First-principles data

formula & symmetry & system & theory & volume [Å³ per atom] & measured \\
\hline
WMo5C6 & P-6m2 & - & SevenNet-l3i5 (machine-learned potential) & 10.5 & - \\
TaMo6 & R-3m & - & r²SCAN & 15.9 & - \\
NiP$_{2}$TeO$_{8}$ & P2$_{1}$/m, #11 & - & r2SCAN+U & 12.1 & - \\
TaRhNi4 & F-43m & - & BLYP & 12.9 & - \\
Li2ZnS2 & P3m1 & no spin & r²SCAN & 16.5 & - \\
silicon hexaboride (SiB$_{6}$) & Pm$\bar{3}$m, #221 & - & vdW-DF3-opt2 & 10.0 & volume 10.06 Å³/atom (diffraction) \\
Sc$_{2}$MgInC & P4/mmm, #123 & - & r²SCAN & 18.3 & - \\
Fe6Co & R-3m & at 4.5 GPa & GGA-PBEsol & 10.7 & - \\